Calculated properties

| Formula | Symmetry | System | observed | Method | Remark | Result |
|---|---|---|---|---|---|---|
| β-TiBr3 | P63/mcm | - | - | DFT-HSE06 | - | maximum absolute local magnetic moment on Ti (atomic-sphere integration) 0.78 μB |
| LaTi₂AlO₆ | Pmc2₁ | neutral missing Al atom (v_{Al}), 40-atom host supercell | - | DFT-PBEsol | - | average DOS within approximately ±0.4 eV of the Fermi level 0.432 states/eV per atom |
| ZrOS | P213 | Zr 3d5/2 core level | - | DFT-HSE06 | - | binding energy EB (E_VBM = 0) 179.03 eV |
| Hf3Fe2Si3 | Cmcm | - | - | DFT-r2SCAN | - | magnetic moment per atom 0.00 μ_B/atom |
| RuPtNi₂Al₄ | P4/mmm | neutral missing Ni atom (v_{Ni}) (site 1 of 2), 32-atom host supercell | - | BEEF-vdW | - | average DOS within approximately ±0.4 eV of the Fermi level 0.378 states/eV per atom |
| Ti₃MoMn | Cmcm | - | - | DFT-r2SCAN | - | Ti 3d electron count per atom (filled states) 2.9; occupied Ti 3d band center relative to the Fermi level -1.45 eV; Mo 4d electron count per atom (filled states) 5.6; occupied Mo 4d band center relative to the Fermi level -1.76 eV; Mn 3d electron count per atom (filled states) 5.6; occupied Mn 3d band center relative to the Fermi level -2.97 eV |
| AgCo₂GaF₈ | C2/m | - | - | r2SCAN+U | - | volumetric mass density 4.92 g/cm3 |
| ordered W₀.₇₅Mo₀.₂₅Se₂ | P-6m2 | - | - | r2SCAN+rVV10 | - | convex hull distance ΔE_hull 1 meV per atom; cohesive energy 5.05 eV per atom; volumetric mass density 8.57 g/cm3; DFT+SOC formation energy -0.630 eV per atom |
| ZrTe₄ | P4/mcc | - | - | PBEsol with spin–orbit coupling | - | high-energy cut-off of the phonon spectrum 28 meV |
| BaAgAuGeS₄ | C2 | - | - | r2SCAN+rVV10 and r2SCAN | - | maximum squared thickness-shear coupling factor 5.2 %; largest effective transverse piezoelectric coefficient of a clamped film 0.36 C/m²; maximum energy harvesting figure of merit 1.2 GPa |
| C₈H₈BrClO | P2₁/c | - | - | r2SCAN+rVV10 shifted to the HSE06 gap | - | photon energy at which the direct absorption coefficient reaches 1 μm⁻¹ 4.66 eV; theoretical energy difference ΔE (absorption onset minus band gap) 0.26 eV; photon energy at which the direct absorption coefficient reaches 10 μm⁻¹ 4.82 eV; coefficient of direct absorption for 589 nm light 0.00 per μm; ideal solar cell efficiency for a 0.5 μm thick absorber with direct absorption only 0.0 % |
| RbCd3ZnPAs2 | Pmm2 | - | - | PET-OMAD-S (machine-learned potential) | - | lowest zone-centre optic mode frequency (negative when imaginary) -56.19 cm^-1 |
| CuInₓB₁₋ₓSe₂ (x = 0.75) | I-42d | configurationally random alloy | - | DFT-HSE06 | - | theoretical energy gap including spin-orbit interaction 1.02 eV |
| Rb2Li2USe4 | C2/m | - | - | r2SCAN+rVV10 | - | Rb 4p electron count per atom (filled states) 6.0; centroid of the occupied Rb 4p PDOS (E_VBM = 0) -11.23 eV; U 6d electron count per atom (filled states) 2.4; U 5f electron count per atom (filled states) 2.9; centroid of the occupied U 5f PDOS (E_VBM = 0) -0.62 eV; Se 4p electron count per atom (filled states) 4.9 |
| FeSiP₃O₁₁ | R-3c | - | - | r2SCAN+U | - | magnetic moment per atom 0.00 μ_B/atom |
| NdCuO2 | R-3m | - | - | DFT-r2SCAN | - | C11 174 GPa; C12 69.0 GPa; C13 87.8 GPa; C33 234 GPa; C44 10.6 GPa; C14 -2.1 GPa |
| LiIr | P-6m2 | - | a = 2.65, c = 4.399 Å (hexagonal, isostructural to LiRh (P-6m2), powder XRD) | DFT-PBEsol | - | lattice constant a 2.637 Å; c-axis lattice parameter 4.364 Å; volumetric mass density 12.58 g/cm3; mean distance to the closest neighbouring atom 2.637 Å |
| pyrochlore Lu₂V₂O₇ | - | (111) face, top layer 3 O, then O and, on the other side, top layer 3 O, then LuV₃ | - | DFT-r2SCAN | - | average surface energy 0.97 J/m2; mean direction-averaged surface stress (tensile positive) 2.2 N/m |
| Sc₂SbSe | Pmmn | - | - | DFT-r2SCAN | - | mean interband ε″ (800–2500 nm) 8.2 |
| Ni(111) coating on Li₃PO₄(010) (lithiophosphate type) | - | - | - | r2SCAN+rVV10 | this method failed a lab check: a work of adhesion's change between two substrates | separation work 0.70 J/m2; work of adhesion (limited to the metal's work of cohesion) 0.70 J/m2; equilibrium wetting angle θeq 136 deg |
| PbPuO5 | C2/c | - | - | DFT-r2SCAN | - | plutonium site moment 0.09 μB |
| FeSnF₆ | P-1 | 300 K | - | r2SCAN+U | - | phonon thermal conductivity along the a axis 3.5 W m⁻¹ K⁻¹; lattice thermal conductivity κl in the b direction 3.7 W m⁻¹ K⁻¹; lattice thermal conductivity along [001] 4.4 W m⁻¹ K⁻¹ |
| Au2Se | P4/nmm | - | - | r2SCAN+rVV10 | - | modulus of rigidity 13.1 GPa; Young's modulus 34.9 GPa; Poisson coefficient 0.33; volumetric mass density 10.9 g/cm3; incompressibility K 29.5 GPa; universal anisotropy factor AU 4.7 |
| In₃Ga₂Sn₂ | C2/m | (100) face, film thickness 15.3 Å | - | DFT-r2SCAN | - | surface energy γ 0.41 J/m2 |